DFT results

La2RuAg in P4/mmm
functional: r2SCAN meta-GGA
mean Bader charge (La): 1.21 e
mean Bader charge (Ru): -1.50 e
mean Bader charge (Ag): -0.93 e

LaPdCuSi2 in #119
functional: r2SCAN meta-GGA
nearest neighbours (Si–Si): 2.43 Å
nearest neighbours (Cu–Si): 2.46 Å
nearest neighbours (Pd–Si): 2.46 Å
nearest neighbours (La–Si): 3.23 Å

SnTiSSe3 in #156
functional: BEEF-vdW
energy of formation: -0.7 eV per atom

double perovskite Ba2NiMoO6, temperature: 300
functional: r2SCAN+U
remark: without scattering by spins
lattice thermal conductivity in its best direction at 300 K by the Boltzmann equation in r2SCAN+U: 6.57 W/(m K)
mean lattice thermal conductivity with one isotope of each element at 300 K by the Boltzmann equation in r2SCAN+U: 6.67 W/(m K)
lattice thermal conductivity along a at 300 K by the Boltzmann equation in r2SCAN+U: 6.57 W/(m K)
lattice thermal conductivity along b at 300 K by the Boltzmann equation in r2SCAN+U: 6.57 W/(m K)
lattice thermal conductivity along c at 300 K by the Boltzmann equation in r2SCAN+U: 6.57 W/(m K)

molybdenum(III) oxide in #167
functional: HSE06 hybrid DFT
net moment: 0.0 μB per atom

Rb2TeF8 in Imm2
functional: r2SCAN meta-GGA
electron density of states mass: 1.3 m_e
effective density of conduction states at 300 K: 3.7e+19 per cm³
distance to the next conduction band: 4.72 eV
hole density of states mass: 18 m_e
effective density of valence states at 300 K: 1.9e+21 per cm³
distance to the next valence band: 0.24 eV

Y6NiS5 in C2/m
functional: r2SCAN meta-GGA
absorption of a small sphere in water (400 to 700 nm): 28 μm²/μm³
absorption of a small sphere in water (700 to 1350 nm): 9.0 μm²/μm³

copper gallium diselenide in #156
functional: r2SCAN meta-GGA
absorption of a small sphere in water (400 to 700 nm): 6.2 μm²/μm³
absorption of a small sphere in water (700 to 1350 nm): 1.8 μm²/μm³

MnIr5 in #12, double counting: fixed, bands: r2scan, kelvin: 600
functional: r2SCAN+DMFT at 600 K with a fixed double counting
magnetic ions' share of the states at the poorer edge of the gap by DMFT, taken as 0 if there is no gap or a wide band sets it: 0.00 %

LiSrAgGeS4 in #82
functional: r2SCAN meta-GGA
mean electron mass: 0.49 electron masses

Zr6NbAu in C2/m, In substituting for Au, 1 in 4
functional: r2SCAN meta-GGA
lattice constant a: 6.718 Å
lattice constant b: 6.716 Å
lattice constant c: 8.378 Å
mean distance from the doped site to its 8 nearest neighbours: 3.023 Å
change in volume per atom: 0.760 %

L21 Co2MnGa
functional: r2SCAN meta-GGA
lattice constant a: 5.677 Å
density: 8.803 g/cm³
mean distance to the nearest neighbour: 2.458 Å
mean distance from Mn to its 8 nearest neighbours: 2.458 Å
experimental value: a = 5.77 Å (L21 full Heusler, 300 K, powder XRD)

Mg2Cd5S5Se2 in #8
functional: r2SCAN meta-GGA
hole mass (harmonic mean over directions): 0.485 m_e
median energy of the optical transitions: 6.216 eV

Cs2AuCdI in #129, at 4 GPa
functional: rMS-RPBEl
volume: 37 Å³ per atom

Mo2Ru3Ga in P4/mmm
functional: r2SCAN meta-GGA
shear modulus: 107 GPa
Young's modulus: 284 GPa
Poisson ratio: 0.33
density: 11 g/cm³
hydrostatic bulk modulus: 272 GPa
universal anisotropy index: 1.0

taaffeite (Mg3BeAl8O16)
functional: r2SCAN meta-GGA
rms displacement along one axis at 0 K (Mg): 0.047 Å
rms displacement along one axis at 0 K (Be): 0.057 Å
rms displacement along one axis at 0 K (Al): 0.041 Å
rms displacement along one axis at 0 K (O): 0.048 Å

CaW2B6 in Immm, neutral B vacancy (3-fold site), 27-atom cell
functional: rev-vdW-DF2
density of states within about 0.4 eV of the Fermi level: 0.312 states/eV per atom

Sc12Mg3Zr in #123
functional: r2SCAN meta-GGA
field gradient Vzz (Zr): 1.98 ×10²¹ V/m²
field gradient's asymmetry (Zr): 0.00
quadrupole coupling size (Zr): 8.44 MHz
highest NQR line (Zr): 2.53 MHz

Ca2MgWN4 in #31, CB electrons
functional: HSE06 + spin-orbit coupling
Seebeck coefficient at 300 K (doping 1e+18 per cm³): -599 μV/K
Seebeck coefficient at 300 K (doping 1e+19 per cm³): -402 μV/K
Seebeck coefficient at 300 K (doping 1e+20 per cm³): -214 μV/K
Seebeck coefficient at 300 K (doping 1e+21 per cm³): -60 μV/K

AgCd2AlSe4 in #8
functional: HSE06 hybrid DFT
calculated band gap: 1.2 eV

W3MoTe2Se6 in #187
functional: r2SCAN + spin-orbit coupling
valence spin splitting: 61 meV
valence spin splitting coefficient α: 0.80 eV Å
conduction spin splitting: 54 meV

Ba2PdZn6Ga in #166
functional: r2SCAN meta-GGA
states at the Fermi level: 0.45 per eV per atom

stannite Cu2BeSnS4
functional: the RPA on formation and cohesion (on r2SCAN's orbitals)
remark: from white Sn
formation energy by the RPA: -0.66 eV per atom

Zr2Te3 in R-3
functional: r2SCAN+rVV10
states at the Fermi level: 0.43 per eV per atom

Sr2Pt3CuSb4 in P-4m2
functional: r2SCAN meta-GGA
colour CIELAB (L*): 69
colour CIELAB (a*): 8
colour CIELAB (b*): 1
colour CIELAB (C*): 8

KMg4SbBi2 in #123, +1.6% uniaxial strain along [001]
functional: DFT (PBEsol)
energy relative to the unstrained cell: 0.816 meV/atom
uniaxial stress, positive in tension: 0.522 GPa

Nb2AlSiGe in #44
functional: optPBE-vdW
density of states within about 0.2 eV of the Fermi level: 0.489 states/eV per atom

KHS4 in #2
functional: r2SCAN+rVV10
mean electron mass: 0.80 electron masses

HfZr2NiCu2In3 in #38
functional: r2SCAN meta-GGA
remark: metallic, and in good metals electrons carry most of the heat
bulk over shear modulus: 1.94
longitudinal sound speed: 4.87 km/s
transverse sound speed: 2.69 km/s
mean sound speed: 3.00 km/s
Debye temperature: 341 K
minimum lattice thermal conductivity: 0.83 W/(m K)

Ba4Pd3In in Pmm2
functional: r2SCAN meta-GGA
permittivity at 633 nm (ε1): 1.5
permittivity at 633 nm (ε2): 11

Fe(110)/YTaO4(010)
functional: r2SCAN+rVV10
remark: this method failed a lab check: a work of adhesion's change between two substrates
work of separation: 1.12 J/m²
work of adhesion (at most twice the metal's surface energy): 1.12 J/m²
contact angle: 127 degrees

tetragonal scheelite bismuth vanadate in I41/a, cerium atom occupying a bismuth lattice site
functional: r2SCAN with HSE06 band edges
emission width at 300 K (hole capture at charge 0): 0.51 eV